Computed values

According to hybrid DFT (HSE06), ordered Cs₁.₅K₀.₅ZnCl₄ (space group P3̄m1) has a calculated Eg^dir of 6.16 eV and a calculated fundamental gap including spin–orbit effects of 6.12 eV. According to DFT (r2SCAN), Al₄NiCaGe₂ (space group R3̄m) (on the lattice of CaAuAl4Ge2) has an average DOS within approximately ±0.2 eV of the Fermi level of 0.378 states/eV per atom. At the DFT (r2SCAN) level, half-Heusler MgCuSb (space group F-43m) shows a bulk modulus B of 75 GPa. According to HSE06+BSE, a sheet of AsP (space group P21/m) (1 layer) has a ground-state direct-exciton binding energy of 0.702 eV and a lowest bright exciton energy of 1.674 eV. At the DFT (r2SCAN) level, RbPmSe₂O₈ (space group P3̄) shows an average volume per atom of 18.6 Å³ per atom. At the DFT (r2SCAN) level, In₃Pt₂RhMg₃ (space group P6̄2m) shows a 5p orbital population per In atom (occupied states) of 2.5 and an In 5p-band center vs. EF (occupied states) of -3.26 eV. According to r2SCAN+rVV10 shifted to the HSE06 gap, Re₂Cs₃NCl₁₀ (space group I4/mmm) has a calculated absorption onset energy minus bandgap of 0.17 eV, a direct optical absorption onset E_onset at 10 μm⁻¹ of 3.45 eV, an absorption coefficient at 589 nm from direct transitions of 0.00 per μm and an ideal solar cell efficiency for a 0.5 μm thick absorber with direct absorption only of 6.9 %. According to DFT (r2SCAN), Ni₄Sc₅Si₆ (space group Immm) has a minimum Ni–Si interatomic distance of 2.30 angstrom and a minimum Sc–Si interatomic distance of 2.63 angstrom. At the r2SCAN+rVV10 level, Pb(111) on top of BN(0001) (layered boron nitride structure) shows an interfacial distance of 3.71 angstrom. At the DFT (r2SCAN) level, PaCrTl₂S₄ (space group P2/m) shows an electronic density of states N(EF) with SO coupling of 0.32 per eV per atom. At the r2SCAN+U level, V₄CaO₆ (space group P2₁/m) shows a bulk modulus B of 175 GPa. In experiments on TiYO3 (Pnma), the ordered moment is 0.77 μB (powder, for Ti, low temperature, neutron diffraction). At the r2SCAN+U level, perovskite TiYO₃ shows a local magnetic moment on Ti of 0.68 μB. According to DFT (r2SCAN), Co₆Fe₅Mn (space group Immm) has an average partial charge on manganese by Bader partitioning of 0.46 e, an average partial charge on iron by Bader partitioning of 0.27 e and an average partial charge on cobalt by Bader partitioning of -0.30 e. At the r2SCAN+rVV10 level, Hg₃Te₂I₂ (space group C2/c) shows an average partial charge on mercury by Bader partitioning of 0.27 e, an average partial charge on tellurium by Bader partitioning of 0.06 e and an average partial charge on iodine by Bader partitioning of -0.47 e. At the hybrid DFT (HSE06) level, RbLiMnCl4 (space group P21/m) shows a maximum magnitude of the atomic-sphere moment μ(Mn) of 4.43 μB. According to DFT (r2SCAN), Eu3Ge5 (space group Cmcm) has an E_form of -0.68 eV per atom. As measured, CdTiO3 (R-3) has a band gap of 4.0 eV (film, 151.04 nm, UV-Vis transmission) and a band gap of 3.98 eV (film, 125.07 nm, UV-Vis transmission). At the hybrid DFT (HSE06) level, ilmenite cadmium titanate shows a calculated Eg^dir of 4.76 eV and a calculated fundamental gap including spin–orbit effects of 4.66 eV. At the DFT (r2SCAN) level, SnCrAuSe₃ (space group Cmcm) (at 300 K) (remark: metallic, and in good metals electrons carry most of the heat; the lattice part leaves out scattering by electrons, so may be too high) shows a lattice thermal conductivity κL in the a direction of 3.0 W m-1 K-1, a κph ∥ b of 0.95 W m-1 K-1 and a phonon thermal conductivity parallel to c of 2.1 W m-1 K-1. According to DFT (r2SCAN), GaPt₅Si (space group P4/mmm) has a Vzz at the Ga nucleus of 0.28 ×10²¹ V/m², a η of the EFG at Ga of 0.00, a Ga quadrupolar coupling constant CQ (absolute value) of 1.16 MHz, a highest ν_NQR(Ga) of 0.581 MHz and a η of the EFG at Si of 0.00. According to DFT (r2SCAN), TaCo2B (space group P21/c) has a 5d orbital population per Ta atom (occupied states) of 4.0, a Ta 5d-band center vs. EF (occupied states) of -3.24 eV, a 3d orbital population per Co atom (occupied states) of 7.8, a Co 3d-band center vs. EF (occupied states) of -2.50 eV, a 2p orbital population per B atom (occupied states) of 2.8 and a B 2p-band center vs. EF (occupied states) of -4.36 eV. At the DFT (r2SCAN) level, BiPdTi₄ (space group C2/m) shows a ρ × λ (worst axis) of 24.2 ×10⁻¹⁶ Ω m² and a charge-current spin polarization Pj of -4 %. According to r2SCAN+U, Cu3TiO4 (space group P2/m) has a net magnetization of 0.00 μB per atom. At the DFT (PBEsol) level, AgAsSe (space group Pnma) shows a lowest optical-branch frequency at the BZ center (negative for an imaginary mode) of 18.19 1/cm. At the DFT (r2SCAN) level, SnMn₂CdO₆ (space group R3) shows a max. atomic spin moment ms of 4.128 μB.